r2SCAN gives Nb₃Au₂ (I4/mmm) a highest phonon frequency of 248 cm-1, a mean phonon frequency of 143 cm-1, a Debye temperature of the mean phonon frequency of 273 K, a widest phonon gap of 0 cm-1, a zero point energy of 26.5 meV/atom and an isochoric specific heat at 298 K of 0.177 J/(g K). r2SCAN gives CdInF₅ (C2/c) a volume of 15.7 Å³ per atom. Stillinger-Weber (force field) predicts that Zn₃Hg₄STe₆ (R3m) has an elastic constant C44 of 15.49 GPa, a Poisson's ratio (Hill average) of 0.348, a longitudinal speed of sound in a polycrystal of 3.125 km/s, a transverse speed of sound in a polycrystal of 1.510 km/s and an elastic Debye temperature of 163.1 K. r2SCAN predicts that BiAsTe (Pnma) has a density of 7.199 g/cm³, a mean distance to the nearest neighbour of 2.784 Å, a lattice constant a of 8.542 Å, a lattice constant b of 4.066 Å, a lattice constant c of 10.93 Å and a mean distance from the Te site to its 2 nearest neighbours of 2.983 Å. r2SCAN gives Ca₄Cu₃Zn₂P₅ (P6₃/mmc) a volume of 18.6 Å³ per atom. As measured, it has a volume of 18.72 Å³/atom (diffraction). HSE06 predicts that Be5Fe (F-43m) (-3% uniaxial strain along [001]) has a net magnetic moment of 0.38 μB per atom. optB88-vdW predicts that tetragonal ErPO₄ has a lattice constant a of 6.860 Å and a lattice constant c of 6.023 Å. As measured, it has a = 6.863, c = 6.007 Å (zircon). r2SCAN gives Sr₂Rh₁₂P₇ (P3̄) a permittivity at 633 nm (ε1) of 2.5 and a permittivity at 633 nm (ε2) of 23. r2SCAN gives ZrSnO₄ (I4̄m2) an electrons per atom (filled shells, O 2p) of 5.0 and a band centre from the valence band top (filled shells, O 2p) of -1.79 eV. r2SCAN gives MgPdPt₂B (P4/mmm) a states at Fermi level with spin-orbit coupling of 0.46 per eV per atom. r2SCAN+rVV10 predicts that C₁₇H₁₄NOP (P1̄) has an electrons per atom (filled shells, C 2p) of 2.9, a band centre from the valence band top (filled shells, C 2p) of -4.81 eV, an electrons per atom (filled shells, H 1s) of 0.7, a band centre from the valence band top (filled shells, H 1s) of -5.99 eV, an electrons per atom (filled shells, P 3p) of 2.8 and a band centre from the valence band top (filled shells, P 3p) of -2.87 eV. r2SCAN + SOC gives Cu₂SiO₃ (Cmc2₁) a undoped conductivity over relaxation time (900 K) of 0.00041 ×10¹⁸ per Ω m s.